DFT results

Task: estimate the r2SCAN+U result for NbTi₂Sr₃O₉ (No. 164).
Answer: unscreened plasma energy of free electrons 2.95 eV, lowest plasmon 1.37 eV, width of clear window above plasmon 2.69 eV, sunlight absorbed by an opaque piece 70 %, daylight through a 10 nm film 97 % and width of hyperbolic range 0.00 eV

Task: estimate the r2SCAN result for Mn₅Si (No. 65).
Answer: interband ε2 (0.5 eV) 51, interband ε2 (0.75 eV) 39, interband ε2 (1 eV) 34, interband ε2 (1.25 eV) 30, interband ε2 (1.5 eV) 24 and interband ε2 (2 eV) 20

Q: What does PBEsol give for rock-salt PbSe (Fm-3m)?
A: The volume is 28.4 Å³ per atom.
As measured, it has a volume of 28.67 Å³/atom (298 K, diffraction).

Task: estimate the r2SCAN+U result for SnMnMgO₄ (No. 74).
Answer: shear modulus 60.9 GPa, Young's modulus 160 GPa, Poisson ratio 0.32, density 5.17 g/cm³, hydrostatic bulk modulus 144 GPa and universal anisotropy index 0.59

Q: What does r2SCAN+rVV10 with HSE06 band edges give for a S vacancy in Ba₂SeS (No. 166) (remark: further charges may be stable)?
A: The emission width at 300 K (hole capture at charge +1) is 0.41 eV.

Q: What does r2SCAN+U shifted to the HSE06 gap give for VO₂ (No. 2)?
A: The calculated onset above band gap is 0.14 eV, the onset of direct absorption at 10 per μm is 2.45 eV, the direct absorption at 589 nm is 0.00 per μm and the efficiency of an ideal solar cell 0.5 μm thick by direct absorption is 15.1 %.

Q: What does r2SCAN+rVV10 give for P-3m1 PtTe2(0001) on Fm-3m CdO(100)?
A: The shortest distance across is 3.02 Å and the interface dipole is -0.15 eV.

Task: estimate the r2SCAN+D3(BJ)-ATM result for CsClF₆ (No. 148) (-1.6% equibiaxial strain in (0001)).
Answer: volume 16.4 Å³ per atom

Task: estimate the r2SCAN+D3(BJ) result for VW₂S₃Se₃ (No. 8).
Answer: volume 19.0 Å³ per atom

Task: estimate the r2SCAN result for GaSc₂F₉ (No. 164).
Answer: nearest neighbours (Ga–F) 1.89 Å and nearest neighbours (Sc–F) 2.01 Å

Q: What does LDA give for BiPdGd (No. 216)?
A: The energy of formation is -0.99 eV per atom.

Task: estimate the r2SCAN+rVV10 and r2SCAN result for AlZnSbTe (No. 160).
Answer: electron Frohlich coupling 0.172, electron polaron binding 5.1 meV, electron polaron mass 0.15 m_e, hole Frohlich coupling 0.280, hole polaron binding 8.3 meV and hole polaron mass 0.37 m_e

Task: estimate the r2SCAN result for marcasite-type RuP₂.
Answer: mean phonon frequency (Ru) 226 cm-1 and mean phonon frequency (P) 350 cm-1

Q: What does r2SCAN give for Ca2AgBiS4 (Fmm2) (remark: signs depend on the cell's orientation)?
A: The piezoelectric stress coefficient (e15) is 1.97 C/m², the piezoelectric stress coefficient (e24) is 0.52 C/m², the piezoelectric stress coefficient (e31) is 1.32 C/m², the piezoelectric stress coefficient (e32) is 0.30 C/m² and the piezoelectric stress coefficient (e33) is 1.67 C/m².

Task: estimate the r2SCAN+rVV10 with HSE06 band edges result for 1L-antimonene on a TiC(100) electrode (remark: this method failed a lab check: a barrier's change between two contacts, against spectra).
Answer: electron barrier 0.840 eV and hole barrier 0.629 eV

Task: estimate the r2SCAN result for Ti6Pd5Cu (Immm).
Answer: states at the Fermi level per eV per atom of its element (Ti 3d) 1.14, states at the Fermi level per eV per atom of its element (Pd 4d) 0.27 and states at the Fermi level per eV per atom of its element (Cu 3d) 0.18

Task: estimate the r2SCAN result for Nb8AgPd3 (C2/m).
Answer: density 9.552 g/cm³, mean distance to the nearest neighbour 2.785 Å, lattice constant a 8.648 Å, lattice constant b 7.097 Å, lattice constant c 6.973 Å and β of the conventional cell 108.0 °

Task: estimate the r2SCAN result for Rh₉RuTi₂ (No. 123).
Answer: energy of formation -0.44 eV per atom

Q: What does r2SCAN+rVV10 give for RhAgK₂I₆ (No. 164)?
A: The energy of formation is -0.79 eV per atom.

Q: What does r2SCAN+rVV10 give for CeCsS₂F (No. 11)?
A: The mean Bader basin volume (Cs) is 37.5 Å³, the mean Bader basin volume (Ce) is 18.3 Å³, the mean Bader basin volume (S) is 35.4 Å³ and the mean Bader basin volume (F) is 17.9 Å³.

Q: What does r2SCAN give for amorphous Fe67B20Hf13 (remark: a learned potential made the glass)?
A: The density is 8.86 g/cm³.

Q: What does PBEsol + SOC give for PtLa₅Se₄ (No. 139)?
A: The plasma energy is 3.0 eV, the root mean square Fermi speed is 0.43 ×10⁶ m/s, the coupling weighted logarithmic mean phonon energy is 9.6 meV, the coupling weighted root mean square phonon energy is 12 meV, the lambda times mean square phonon energy is 44 meV² and the phonon energy below which half of lambda lies is 9.8 meV.

Q: What does HSE06 give for a Ga vacancy paired with Li at an interstitial site in zinc-blende GaAs (No. 216) (remark: the atom fills the vacancy; v_Ga can rearrange into a lower defect)?
A: The binding energy (positive if they attract) (v_Ga(-3) + Li_i(+1) → v_Ga–Li_i(-2)) is 2.29 eV.

Q: What does r2SCAN give for Al₂Ca₃Ge₂ (No. 12)?
A: The mean interband ε2 from 800 to 2500 nm is 13.